Simulation summary

crystal  space group  system  expt.  theory  remark  result
vacancy-ordered double perovskite rubidium hexachlorotitanate  No. 225  -  -  r²SCAN+rVV10  -  F$_{vib}$(50 K) 27 meV/atom; F$_{vib}$(100 K) 21 meV/atom; F$_{vib}$(200 K) -3 meV/atom; F$_{vib}$(298 K) -38 meV/atom; F$_{vib}$(600 K) -189 meV/atom; F$_{vib}$(1000 K) -449 meV/atom
CdGe2O5  P-1  at 300 K  -  r2SCAN meta-GGA  -  frequency at which the normalised accumulated lattice thermal conductivity reaches 50% 62 cm^-1; frequency at which the normalised accumulated lattice thermal conductivity reaches 90% 284 cm^-1
V$_4$Zn  No. 139  -  -  r2SCAN meta-GGA  -  real part of the relative permittivity at 633 nm 0.39; imaginary dielectric function ε$_2$(633 nm) 24
Tl$_3$InNp$_2$Se$_6$  No. 12  -  -  r²SCAN+rVV10  -  site-projected magnetic moment of In 0.03 μB; site-projected magnetic moment of Np 3.70 μB
Sn3S4  R-3m  -  -  r²SCAN + spin-orbit coupling  The undoped crystal's own electrons and holes change the coefficient by 10 μV/K or more up to 10²¹ per cm³ at 300 K, up to 10²¹ at 600 K and up to 10²¹ at 900 K, and the second set's often at heavier doping and lower temperature too. Those values hang on the overlap, and on giving electrons and holes the same relaxation time. r2SCAN can close a real gap. HSE06 gives these bands no gap  thermopower S (undoped, a direction, 300 K) 13 μV/K; thermopower S (undoped, a direction, 600 K) 9 μV/K; thermopower S (undoped, a direction, 900 K) 11 μV/K; Seebeck coefficient along c at zero doping and T = 300 K 11 μV/K; Seebeck coefficient along c at zero doping and T = 600 K 13 μV/K; Seebeck coefficient along c at zero doping and T = 900 K 17 μV/K
Ca$_4$SiAs  No. 123  -  -  r2SCAN meta-GGA  -  unscreened Drude plasma energy 2.62 eV; lowest of the three principal unscreened plasma energies 2.53 eV; lowest bulk plasmon energy 0.89 eV; width of the transparent region above the plasmon frequency 0.54 eV; solar energy absorption of an opaque layer 70 %; luminous transmittance T$_{lum}$ for a 10 nm thin film 54 %
Th9PaO20  P-1  -  -  HSE06 hybrid DFT  -  magnitude of the largest Pa magnetic moment within atomic spheres 0.80 μB
Cs$_2$SnP$_2$Se$_6$  No. 14  -  -  r²SCAN+rVV10  -  electron effective mass in a direction tilted 17 degrees from the c axis 0.97 mₑ; effective electron mass in the b direction 1.3 mₑ; electron effective mass m* along a direction tilted 17° from the reciprocal axis a* 4.0 mₑ
Y3Mg3Pd2Cu  P-62m  -  -  r2SCAN meta-GGA  -  partial DOS of Y 4d states at E$_F$ per eV and Y atom 1.24; partial DOS of Pd 4d states at E$_F$ per eV and Pd atom 0.12; partial DOS of Cu 3d states at E$_F$ per eV and Cu atom 0.089
FeOsRhGe  No. 216  -  -  DFT-LDA  doubtful: it includes the strain energy of another functional's geometry  formation energy from the elements 0.02 eV atom⁻¹
lead sulfide  No. 11  at 3 GPa  PbS (Fm-3m) at ambient pressure: band gap 0.41 eV (powder, diffuse reflectance)  DD-RSH-CAM  -  calculated electronic band gap 1.00 eV
RbTaF6  Fm-3m  +2% uniaxial strain along [001]  -  r2SCAN meta-GGA  -  static dielectric constant 3.5
RbRhS$_2$  No. 166  -  -  r2SCAN meta-GGA  -  calculated electronic band gap 1.28 eV
AuSnSb2  Cmmm  at 0.5 GPa  -  r2SCAN meta-GGA  -  softest optical mode frequency at q = 0 (negative if unstable) 39.46 cm^-1
wolframite-type nickel molybdate  No. 13  -  highest zone-centre phonon 852 cm⁻¹ (polycrystal, 295 K, Raman spectroscopy)  r²SCAN+U  without LO-TO splitting  top zone-centre optical mode 865 cm^-1
cubic perovskite TlMnCl3  Pm-3m  -  -  r²SCAN+U+rVV10  -  dE_g/dP -65.8 meV/GPa; calculated bandgap volume deformation potential α$_V$ 2.73 eV; calculated direct-gap volume deformation potential a$_V$ 2.41 eV; normalized volume derivative of the magnetic moment, (V/M)(dM/dV) 0.13; bulk modulus under hydrostatic loading 41.4 GPa
SrPbH2O2ClBr  P3m1  -0.8% uniaxial strain along [11-20]  -  DFT (PBEsol)  -  m$_e$* 0.46 mₑ
NbVRh$_2$In  No. 107  -  -  PET-MAD-S 1.6 (machine-learned potential)  -  average volume per atom 15.8 Å3/atom
GaSiSe  No. 166  -  -  r²SCAN+rVV10  -  rms thermal displacement of Ga atoms parallel to c at 298 K 0.104 Å; root mean square atomic displacement (Ga, ⊥ c, 298 K) 0.098 Å; rms thermal displacement of Si atoms parallel to c at 298 K 0.101 Å; root mean square atomic displacement (Si, ⊥ c, 298 K) 0.086 Å; rms thermal displacement of Se atoms parallel to c at 298 K 0.107 Å; root mean square atomic displacement (Se, ⊥ c, 298 K) 0.092 Å
Ba2TaNbO6  Fm-3m  -  -  mBEEF  -  average volume per atom 13.7 Å3/atom
MgTiIrIn  No. 216  -  -  r2SCAN meta-GGA  -  theoretical density 9.493 g cm⁻³; average nearest-neighbor distance ⟨d$_{NN}$⟩ 2.782 Å; a 6.426 Å; mean bond length between the In site and its 8 nearest neighbours 2.782 Å
La2Co2Ga2C  C2/m  -  -  r2SCAN meta-GGA  -  average volume per atom 18.8 Å3/atom
NaNpOsO$_6$  No. 163  -  -  r2SCAN meta-GGA  -  valence-band separation E$_{v1}$ − E$_{v2}$ within the VBM spin channel 0.00 eV
Sc$_7$SbS$_5$  No. 63  -  -  HSE06 hybrid DFT  -  calculated electronic band gap 0.00 eV
sillenite Bi$_{12}$GeO$_{20}$(100)/monoclinic HfZrO$_4$(001) [ferroelectric hafnia (100)] interface  -  -  -  r²SCAN+rVV10  -  work of separation 1.37 J m⁻²; minimum interfacial distance 2.02 Å; dipole potential step across the interface -1.12 eV
Cu2GaAlSe2S2  C2  -  -  r²SCAN shifted to the HSE06 gap  -  n(589 nm) at 9° from c 2.78; refractive index at 589 nm for light polarized almost perpendicular to the bc plane 2.81; real part of the refractive index for E ∥ b at 589 nm 2.82
Ca$_6$Ir$_5$Al$_7$  No. 193  -  -  r2SCAN meta-GGA  -  total DOS at the Fermi energy calculated with SOC 0.57 per eV per atom; cohesive energy with SOC 4.58 eV atom⁻¹
CsAgCl$_4$  No. 15  -  -  r²SCAN+rVV10  -  mean atoms-in-molecules (AIM) charge on Cs 0.88 e; mean atoms-in-molecules (AIM) charge on Ag 0.94 e; mean atoms-in-molecules (AIM) charge on Cl -0.45 e
diamond cubic Si  Fd-3m  C on Si's site next to a vacancy of Si  -  HSE06 hybrid DFT  -  E$_b$ (> 0 is attractive) for p-type limit, E$_F$ = E$_v$ 0.34 eV; E$_b$ (> 0 is attractive) for E$_F$ = E$_v$ + E$_g$/2 0.37 eV; E$_b$ (> 0 is attractive) for neutral pair from neutral constituents 0.37 eV
Pt$_3$AgCu$_4$  No. 25  -2% uniaxial strain along [010]  -  optB88-vdW  -  D(E) averaged from about 0.2 eV below to about 0.2 eV above E$_F$ 0.469 states/eV per atom
TaTiVN3  P3  -  -  r2SCAN meta-GGA  -  average volume per atom 10.3 Å3/atom
marcasite-type ruthenium diantimonide  -  -  -  r2SCAN meta-GGA  -  averaged Ru self-IFC 226 N/m; averaged Sb self-IFC 179 N/m